At the HSE06 hybrid DFT level, CrSBr (chromium sulfide bromide) in I4_1md, no. 109 shows a computed band gap of 2.1 eV. Measurements on CrSBr (Pmmn) find an optical gap of 1.37 eV (20 K, exciton resonance from polarised reflectance).

According to PBE0@PBE, wurtzite zinc oxide in P6_3mc, no. 186 (uniaxially strained by +0.75% along [0001]) has a computed band gap of 3.3 eV. In the lab, unstrained ZnO (P63mc) shows a band gap of 3.37 eV (powder, 10 K, photoluminescence).

According to rev-vdW-DF2, Zr2LiN2Br2 in R-3m, no. 166 has a computed band gap of 0.0 eV.

At the LAK level, YB6 (yttrium hexaboride) in Pm-3m, no. 221 (biaxially strained by +4.5% in the (001) plane, cell otherwise fixed) shows a computed band gap of 0.0 eV.

At the HSE06 hybrid DFT level, Sc2AlGaO6 in R3 (+1.2% biaxial strain in the (0001) plane) shows a computed band gap of 5.9 eV.

According to HSE06 hybrid DFT, NaCaInAs2 in Cmc21 has a computed band gap of 0.8 eV.

According to DFT-LDA, sphalerite-type cadmium telluride (+1% biaxial strain parallel to (001)) has a computed band gap of 0.6 eV. In experiments on unstrained CdTe (zinc blende, F-43m), the band gap is 1.5 eV.

According to PBE0, Na2Te in Fm-3m has a computed band gap of 3.5 eV.

According to r2SCAN meta-GGA, MgB2S4 in I-4, no. 82 has a computed band gap of 3.2 eV.

At the HSE06 hybrid DFT level, zinc-blende BeSe in F-43m shows a computed band gap of 3.5 eV. In experiments on it, the band gap is 4.2 eV.

According to G0W0 with spin-orbit coupling, Sn2ZnCaP4 in I-4, no. 82 has a computed band gap of 1.5 eV.

At the HSE06 hybrid DFT level, PaCuCl6 in R-3, no. 148 shows a computed band gap of 2.4 eV.

According to r2SCAN meta-GGA, KLaFe(CN)6 (potassium lanthanum hexacyanoferrate(II)) in P-31c, no. 163 has a computed band gap of 3.8 eV.

At the r2SCAN meta-GGA level, B2NAs in P-4m2, no. 115 (biaxially strained by +2% in the (100) plane, cell otherwise fixed) (remark: doubtful: the gap is so narrow that the bands may be crossed or inverted) shows a computed band gap of 0.1 eV.

At the HSE06 hybrid DFT level, AlBiTeO6 in P6_322, no. 182 shows a computed band gap of 4.2 eV.

At the PBE0 level, C in Fd-3m shows a computed band gap of 6.1 eV. Experiment gives it a band gap of 5.4 eV (diamond, 298 K).

According to G0W0 with spin-orbit coupling, CsTl3Te2O6 in P2_1, no. 4 has a computed band gap of 4.2 eV.

At the r2SCAN meta-GGA level, Ba3Cr2O8 (barium chromate(V)) in C2, no. 5 shows a computed band gap of 0.3 eV.

At the DFT (PBE) level, ScLiS2 in R-3m, no. 166 (under uniaxial strain of +2.25% in the [1-100] direction, other dimensions fixed) shows a computed band gap of 1.5 eV.

At the DFT (PBE) level, tavorite LiHFePO5 (ferromagnetic) (remark: doubtful) shows a computed band gap of 0.2 eV.

At the GW (G0W0@r²SCAN) level, TlSn2IrS6 in C2/m (start: r²SCAN) shows a computed band gap of 1.9 eV.

According to SCAN, antifluorite potassium telluride (uniaxially strained by +1% along [001]) has a computed band gap of 2.5 eV.

According to r2SCAN meta-GGA, LiHo(CN2)2 in C2/m (remark: 4f levels left out) has a computed band gap of 3.6 eV.

At the revPBE+D3 level, zinc-blende gallium phosphide in F-43m, no. 216 shows a computed band gap of 1.7 eV. In the lab, it shows a band gap of 2.2 eV (zincblende, 300 K).

According to GLLB-SC, AlB3N4 in Cm, no. 8 has a computed band gap of 7.2 eV.

According to HSE06 hybrid DFT, Zr3N3SCl in R-3m, no. 166 has a computed band gap of 1.7 eV.

According to r2SCAN meta-GGA, GeB5O7F3 in Cc, no. 9 has a computed band gap of 5.9 eV.

At the r2SCAN meta-GGA level, WNbLiO6 in P3, no. 143 shows a computed band gap of 3.3 eV.

According to HSE06 hybrid DFT, rock-salt PbSe in Fm-3m has a computed band gap of 0.8 eV. In the lab, it shows a band gap of 0.27 eV (approximate).

According to r²SCAN+rVV10, Na5C2N7 in Cm, no. 8 has a computed band gap of 3.5 eV.

According to HSE06 hybrid DFT, GaGeSe in R-3m, no. 166 has a computed band gap of 1.0 eV.

At the r2SCAN meta-GGA level, AlGaLa2O6 in R-3, no. 148 shows a computed band gap of 4.7 eV.